Bi1 Mg1 Na1 (Cmc2$_{1}$) by r2SCAN+rVV10, an upper bound => energy gain from the polar distortion -1.3 meV atom⁻¹
Bi1 Cd1 Pt2 (P$\bar{6}$m2) by PBEsol with the coupling to phonons => electronic specific heat coefficient γ 5.39 mJ/(mol K²)
alpha-alane (AlH$_{3}$), P = 5 GPa by LDA (VWN) => electron band mass 0.33 m_e
F6 Na2 Zn1 (Fm$\bar{3}$m) by r2SCAN => net magnetization 0.0 μ_B/atom
Hf1 O6 Sn1 Zr1 (P3m1) by HSE06@PBE => computed band gap 3.8 eV
Cu1 F2 O2 Si1 (Cmcm) by r2SCAN+rVV10 => shear modulus μ 30 GPa, elastic modulus 78 GPa
zinc-blende InP by HSE06+D3 => computed band gap 1.6 eV; vs lab value: band gap = 1.42 eV (zincblende)
CaTiBr6 (C2) by rev-vdW-DF2 => mean atomic volume 31 Å³/atom
S1 Sb1 Y2 (R$\bar{3}$m) by r2SCAN => enthalpy of formation -1.8 eV atom⁻¹
rock-salt MgS (Fm-3m), +4.5% shear strain between [110] and [001] by GW (G0W0@PBE) => computed band gap 3.9 eV
F6 Na1 Sb1 (Fm$\bar{3}$m), +0.8% uniaxial deformation along [110] by RPBE => computed band gap 4.9 eV
La1 O3 Y1 (P3m1), P = 1.5 GPa by LDA (remark: doubtful) => direction-averaged hole mass m$_{h}$ (harmonic mean) 1.116 m_e
Ca1 Cl6 Ge1 K2 (Fm$\bar{3}$m), start: r²SCAN by GW (G0W0@r2SCAN) => computed band gap 6.1 eV
Al1 F6 O3 Sb3 (R$\bar{3}$) by r2SCAN => crystal density 4.77 g/cm3, energy relative to competing phases 75 meV atom⁻¹, cohesion energy 4.36 eV atom⁻¹
Fe4 O5 (C2/m) by r2SCAN+U => crystal density 5.17 g/cm3, energy relative to competing phases 47 meV atom⁻¹
Ag1 Ca1 Sb1 (P6$_{3}$mc) by a learned potential, quasi-harmonic to first order, on a structure that the potential relaxed and DFT didn't => direction-averaged linear CTE at 300 K (MLIP) 19.8 ppm/K, Grüneisen parameter γ at 300 K (MLIP) 2.01, (∂P/∂T)_V at 300 K from a machine-learned interatomic potential 3.30 MPa/K, axial thermal expansivity along a at T = 300 K using a machine-learned force field 8.9 ppm/K, linear thermal expansivity parallel to b at T = 300 K (machine-learned force field) 8.9 ppm/K, axial thermal expansivity (1/c)(dc/dT) at 300 K from an ML potential 41.7 ppm/K